Formula & Symmetry & System & measured & Method & Remark & Result \\
\hline
NH$_4$B$_3$O$_5$ & C2/c, no. 15 & - & - & r²SCAN & - & vibrational entropy (50 K) 4 J/(mol K); vibrational entropy (100 K) 21 J/(mol K); vibrational entropy (200 K) 68 J/(mol K); vibrational entropy (298 K) 113 J/(mol K); vibrational entropy (600 K) 238 J/(mol K); vibrational entropy (1000 K) 361 J/(mol K) \\
HfTiPd6 & P4/mmm & - & - & PBEsol+DMFT & - & electronic heat capacity coefficient γ 6.616 mJ/(mol K²) \\
La$_2$Ni$_{15}$Cu$_2$ & R$\bar{3}$m, no. 166 & - & - & r²SCAN & - & energy above hull 25 meV/atom; cohesive energy 4.62 eV/atom; states at Fermi level 1.00 per eV per atom; unenhanced Sommerfeld coefficient 44.8 mJ/(mol K²); density 8.75 g/cm³ \\
Ru$_5$Pt$_4$ & I4/mmm, no. 139 & uniaxial strain ε = +2% along [110] & - & PBEsol+DMFT & - & electronic heat capacity coefficient γ 21.951 mJ/(mol K²) \\
CaSc2O4 & Pnma & - & - & first-order quasi-harmonic phonons in HSE06 (with r2SCAN's k-mesh correction) & - & Reuss bulk modulus at 300 K by HSE06 149.7 GPa; mean linear thermal expansion from 300 to 1000 K by HSE06 11.75 10⁻⁶/K; mean linear thermal expansion at 300 K by HSE06 10.3 10⁻⁶/K; mean Grüneisen parameter at 300 K by HSE06 1.70; heat capacity at constant pressure at 300 K by HSE06 139.3 J/(mol K); thermal pressure coefficient at 300 K by HSE06 4.69 MPa/K \\
glassy zirconium tungsten oxide (Zr$_{0.6}$W$_{0.4}$O$_{2.4}$) & - & - & - & r2SCAN+rVV10 & a learned potential made the glass & vibrational entropy at 300 K 2.42 k_B per atom; zero-point energy 71.7 meV/atom \\
Ti$_2$S$_3$Te & Pm, no. 6 & - & - & PBEsol+DMFT & - & electronic heat capacity coefficient γ 4.392 mJ/(mol K²) \\
AgGaTeSe & I2$_1$2$_1$2$_1$, no. 24 & element: Ag & - & r2SCAN, harmonic, at constant volume & - & harmonic heat capacity at 298 K by r2SCAN 96.0 J/(mol K) \\
Hf$_5$Ni & P4/mmm, no. 123 & cell parameters taken from Hf$_5$Pd & - & PBEsol+DMFT & - & electronic heat capacity coefficient γ 16.020 mJ/(mol K²) \\
Sm3RuO7 & Amm2 & - & - & r²SCAN & - & vibrational entropy (50 K) 22 J/(mol K); vibrational entropy (100 K) 69 J/(mol K); vibrational entropy (200 K) 164 J/(mol K); vibrational entropy (298 K) 243 J/(mol K); vibrational entropy (600 K) 412 J/(mol K); vibrational entropy (1000 K) 547 J/(mol K) \\
CaPd$_4$Al$_6$ & P$\bar{6}$m2, no. 187 & - & - & r²SCAN & - & energy above hull 56 meV/atom; cohesive energy 4.39 eV/atom; states at Fermi level 0.31 per eV per atom; unenhanced Sommerfeld coefficient 8.0 mJ/(mol K²); density 5.65 g/cm³ \\
barium tungstate (BaWO4) & P2$_1$/c, no. 14 & - & BaWO4 (tetragonal, I41/a): standard entropy = 152 J/(mol K) & r²SCAN & - & vibrational entropy (50 K) 16.8 J/(mol K); vibrational entropy (100 K) 46.8 J/(mol K); vibrational entropy (200 K) 99.6 J/(mol K); vibrational entropy (298 K) 141.6 J/(mol K); vibrational entropy (600 K) 231.0 J/(mol K); vibrational entropy (1000 K) 303.6 J/(mol K) \\
Ta$_2$CoAl$_3$ & R$\bar{3}$m, no. 166 & - & - & PBEsol+DMFT & - & electronic heat capacity coefficient γ 12.918 mJ/(mol K²) \\
tin (Sn) & Cmcm, no. 63 & - & Sn (I41/amd): linear thermal expansion coefficient = 23 10⁻⁶/K (solder), Grüneisen parameter = 2.11 (293 K); Sn (white tin, I41/amd): standard entropy = 51.6 J/(mol K) (298 K); Sn (β (white), I41/amd): heat capacity = 26.9 J/(mol K) (298 K) & GGA-PBEsol & - & lowest optical phonon at the zone centre (negative if imaginary) 17.18 cm⁻¹; mean linear thermal expansion coefficient at 300 K 3.318 10⁻⁶/K; mean Grüneisen parameter at 300 K 0.333; heat capacity at constant pressure at 300 K 24.23 J/(mol K); entropy at 298.15 K 45.52 J/(mol K) \\
La$_7$Ni$_3$ & P6$_3$mc, no. 186 & - & - & r²SCAN & - & isochoric heat capacity (50 K) 163 J/(mol K); isochoric heat capacity (100 K) 221 J/(mol K); isochoric heat capacity (200 K) 242 J/(mol K); isochoric heat capacity (298 K) 246 J/(mol K); isochoric heat capacity (600 K) 249 J/(mol K); isochoric heat capacity (1000 K) 249 J/(mol K) \\
BaGa$_4$O$_7$ & C2/c, no. 15 & - & - & r2SCAN, harmonic, at constant volume & - & harmonic heat capacity at 298 K by r2SCAN 227 J/(mol K) \\
ScPtZn$_3$ & Pm$\bar{3}$m, no. 221 & - & - & r²SCAN & - & energy above hull 17 meV/atom; cohesive energy 3.45 eV/atom; states at Fermi level 0.49 per eV per atom; unenhanced Sommerfeld coefficient 5.85 mJ/(mol K²); density 9.04 g/cm³; formation energy with spin-orbit coupling -0.616 eV/atom \\
La2NiGa & Amm2 & double counting: fixed, bands: r2scan, kelvin: 600 & - & r2SCAN+DMFT at 600 K with a fixed double counting & - & magnetic ions' share of the states at the poorer edge of the gap by DMFT, taken as 0 if there is no gap or a wide band sets it 0.00 %; electronic heat capacity coefficient by DMFT 9.32 mJ/(mol K²) \\
Sr$_2$AuAs & Amm2, no. 38 & - & - & r2SCAN+rVV10 & - & energy above hull 71 meV/atom; cohesive energy 3.76 eV/atom; states at Fermi level 0.08 per eV per atom; unenhanced Sommerfeld coefficient 0.72 mJ/(mol K²); density 6.54 g/cm³; formation energy with spin-orbit coupling -1.063 eV/atom \\
TaCr & P63/mmc & - & - & r²SCAN & - & energy above hull 116 meV/atom; cohesive energy 5.61 eV/atom; states at Fermi level 0.63 per eV per atom; unenhanced Sommerfeld coefficient 2.98 mJ/(mol K²); density 12.82 g/cm³; formation energy with spin-orbit coupling 0.103 eV/atom \\
Ti$_4$CdSb & P$\bar{6}$m2, no. 187 & - & - & PBEsol+DMFT & - & electronic heat capacity coefficient γ 21.642 mJ/(mol K²) \\
TiPt$_3$ & Pmmn, no. 59 & - & - & r²SCAN & - & energy above hull 42 meV/atom; cohesive energy 6.31 eV/atom; states at Fermi level 0.38 per eV per atom; unenhanced Sommerfeld coefficient 3.60 mJ/(mol K²); density 17.4 g/cm³; formation energy with spin-orbit coupling -0.857 eV/atom \\
ytterbium (Yb) & Fm$\bar{3}$m, no. 225 & - & cohesive energy = 152.1 kJ/mol (enthalpy of sublimation), Sommerfeld coefficient = 2.9 mJ/(mol K²), density = 6.9 g/cm³ (298 K, near room temperature) & r²SCAN & - & energy above hull 24 meV/atom; cohesive energy 2.02 eV/atom; states at Fermi level 0.75 per eV per atom; unenhanced Sommerfeld coefficient 1.78 mJ/(mol K²); density 8.18 g/cm³; formation energy with spin-orbit coupling 0.000 eV/atom \\
wurtzite ZnO & P63mc & - & standard entropy = 43.64 J/(mol K) (zincite, 298 K), heat capacity = 40.25 J/(mol K) (zincite, 298 K), highest zone-centre phonon = 551.7 cm⁻¹ (single crystal, 10 K, inelastic neutron scattering) & harmonic phonons in HSE06 (as a correction to r2SCAN's) & - & vibrational entropy at 298 K by HSE06 43.0 J/(mol K); harmonic heat capacity at 298 K by HSE06 39.8 J/(mol K); ratio of the lowest phonon gap's upper edge to its lower (1 if there is no gap) by HSE06 1.37; highest phonon at Γ without the LO shift by HSE06 550 cm⁻¹; most imaginary phonon (negative, or 0 if there is none) by HSE06 0 cm⁻¹; lowest optical phonon at Γ (negative if imaginary) by HSE06 99 cm⁻¹ \\
NiSbAs & Pmn2$_1$, no. 31 & - & - & r²SCAN & - & energy above hull 11 meV/atom; cohesive energy 3.58 eV/atom; states at Fermi level 0.43 per eV per atom; unenhanced Sommerfeld coefficient 3.06 mJ/(mol K²); density 7.60 g/cm³; formation energy with spin-orbit coupling -0.223 eV/atom \\
Sc$_2$Pt$_3$CuSi$_4$ & P$\bar{4}$m2, no. 115 & - & - & r²SCAN & - & energy above hull 2 meV/atom; cohesive energy 5.69 eV/atom; states at Fermi level 0.44 per eV per atom; unenhanced Sommerfeld coefficient 10.3 mJ/(mol K²); density 8.91 g/cm³; formation energy with spin-orbit coupling -0.917 eV/atom \\
Hf$_2$MoGa & P4/mmm, no. 123 & - & - & r²SCAN & - & energy above hull 21 meV/atom; cohesive energy 5.67 eV/atom; states at Fermi level 0.52 per eV per atom; unenhanced Sommerfeld coefficient 4.88 mJ/(mol K²); density 11.86 g/cm³; formation energy with spin-orbit coupling -0.377 eV/atom \\
Bi$_2$Ge$_3$O$_9$ & P6$_3$/m, no. 176 & - & - & r²SCAN & - & isochoric heat capacity (50 K) 66 J/(mol K); isochoric heat capacity (100 K) 133 J/(mol K); isochoric heat capacity (200 K) 216 J/(mol K); isochoric heat capacity (298 K) 262 J/(mol K); isochoric heat capacity (600 K) 319 J/(mol K); isochoric heat capacity (1000 K) 337 J/(mol K) \\
Sr$_2$Pt$_3$O$_9$ & I23, no. 197 & - & - & r²SCAN & - & energy above hull 0.0 meV/atom; cohesive energy 4.70 eV/atom; states at Fermi level 0.38 per eV per atom; unenhanced Sommerfeld coefficient 12.3 mJ/(mol K²); density 7.51 g/cm³; formation energy with spin-orbit coupling -1.429 eV/atom \\
Co$_2$HfSi$_2$ & I4/mmm, no. 139 & - & - & PBEsol+DMFT & - & electronic heat capacity coefficient γ 7.450 mJ/(mol K²) \\
WMoNiAl & F$\bar{4}$3m, no. 216 & - & - & PBEsol+DMFT & - & electronic heat capacity coefficient γ 9.436 mJ/(mol K²) \\
V7Co & I4/mmm & - & - & r²SCAN & - & energy above hull 12 meV/atom; cohesive energy 4.75 eV/atom; states at Fermi level 0.91 per eV per atom; unenhanced Sommerfeld coefficient 17.28 mJ/(mol K²); density 6.76 g/cm³ \\